DFT results

- Pd3Se [Cmcm], (001) facet, outermost layer Pd2Se, subsurface Pd: r²SCAN work function φ 5.21 eV
- ZnMgS2 [P-4m2]: HSE06 calculated minimum vertical band gap 3.713 eV
- Nb4Ru [I4/m]: optPBE-vdW ΔHf -0.18 eV/atom
- Ni3CoFe [Cmcm]: r²SCAN shear modulus G 97.8 GPa, Young modulus 254 GPa, Poisson's ratio (μ) 0.30, D_calc 8.93 g/cm³, bulk modulus under hydrostatic loading 212 GPa, AU 1.7
- Zn2RuLa3 [P4/mmm]: OFR2 density of electronic states g(E) within roughly 0.2 eV on either side of the Fermi level 1.060 states/eV per atom
- cubic CsSrCl3 [Pm-3m], electrons: HSE06+SOC Seebeck coefficient S at T = 600 K and doping concentration 1e+18 cm⁻³ -471 μV/K, Seebeck coefficient S at T = 600 K and doping concentration 1e+19 cm⁻³ -276 μV/K, Seebeck coefficient S at T = 600 K and doping concentration 1e+20 cm⁻³ -108 μV/K
- antiferroelectric PbZrO3(100)/cubic SrTiO3(100) heterojunction: r²SCAN+rVV10 with HSE06 band edges ΔEv (film relative to the substrate) 1.14 eV, ΔEc (film relative to the substrate) 1.34 eV
- PdFeYGe2 [I-4m2]: r²SCAN Ge 4s orbital occupancy per atom 1.4, mean energy of the filled germanium 4s states measured from the Fermi level -9.44 eV, Ge 4p orbital occupancy per atom 3.1, mean energy of the filled germanium 4p states measured from the Fermi level -3.54 eV
- CoK6Se4 [P6_3mc]: r²SCAN+rVV10 and HSE06 longitudinal e_max 0.41 C/m2, piezoelectric coefficient d33 maximized over crystal orientation 26.5 pC/N, maximum piezoelectric strain constant in shear 29.0 pC/N, magnitude of the hydrostatic piezoelectric coefficient dh 6.0 pC/N, maximum g33 over all directions 355 mV m/N, (k_t²)_max 9.0 %
- SmOF [R-3m], electrons as charge carriers: r²SCAN+SOC Seebeck coefficient S at room temperature and doping concentration 1e+18 cm⁻³ -652 μV/K, Seebeck coefficient S at room temperature and doping concentration 1e+19 cm⁻³ -454 μV/K, Seebeck coefficient S at room temperature and doping concentration 1e+20 cm⁻³ -256 μV/K, Seebeck coefficient S at room temperature and doping concentration 1e+21 cm⁻³ -72 μV/K
- Al5AsSb4 [R3m], +0.75% shear strain between [0001] and [11-20]: PBEsol wavenumber of the lowest-lying optical phonon at the Brillouin zone centre (negative if imaginary) 37.14 cm⁻¹
- CuAg2SiO4 [I-4]: HSE06 maximum site-projected spin moment 0.661 μ_B
- Zr3P2 [Pnma]: r²SCAN ρλ product along the least favorable axis 39.8 ×10⁻¹⁶ Ω m²
- 1T'-MoTe2: vdW-DF-cx ΔHf -0.25 eV/atom; vs measured: formation enthalpy = -84 kJ/mol (powder, 298.15 K, quoted from O'Hare and Hope)
- AuSr2P [P2_1/m]: r²SCAN+rVV10 shear modulus G 26.0 GPa, Young modulus 66.0 GPa, Poisson's ratio (μ) 0.27, D_calc 6.10 g/cm³, bulk modulus under hydrostatic loading 48.2 GPa, AU 0.77
- PtBaNaH3 [P6_3/mmc]: r²SCAN shifted to the HSE06 gap refractive index for 589 nm light polarised normal to the c axis 2.68, refractive index at 589 nm for light polarized along c 2.78
- cubic double perovskite ReCrSr2O6: r²SCAN nearest-neighbour bond length d(Re–O) 1.95 Å, nearest-neighbour bond length d(Cr–O) 1.96 Å, nearest-neighbour bond length d(Sr–O) 2.76 Å
- AgPd2Fe [R3m]: r²SCAN+SOC spin magnetisation 0.75 T
- Sn2FeLa6S14 [P3]: r²SCAN hole eff. mass (c direction) 2.5 m_e
- Bi2Pb3Se2S4 [R-3m]: r²SCAN+rVV10 layer thickness between outermost atomic planes 17.17 Å, strain ε of the layer when freed from the bulk -0.2 %, interlayer d-spacing of the bulk 19.95 Å, minimum interlayer atom–atom distance 3.69 Å
- Ti5IrZn4 [P4/mmm]: r²SCAN imaginary part of the interband dielectric function at 0.5 eV 50, imaginary part of the interband dielectric function at 0.75 eV 37, imaginary part of the interband dielectric function at 1 eV 29, imaginary part of the interband dielectric function at 1.25 eV 28, imaginary part of the interband dielectric function at 1.5 eV 30, imaginary part of the interband dielectric function at 2 eV 22
- Ni5Ir [Cmmm], -1.5% biaxial strain in the (010) plane: BEEF-vdW magnetization M 0.62 Bohr magnetons per atom
- IrCo2Hf2 [P4/mbm]: r²SCAN mean Bader effective charge QB of Hf 1.63 e, mean Bader effective charge QB of Co -0.88 e, mean Bader effective charge QB of Ir -1.48 e
- C6H8CdClO3P [C2/c]: r²SCAN+rVV10 E above hull 132 meV/atom, cohesive energy 4.59 eV/atom, D_calc 2.39 g/cm³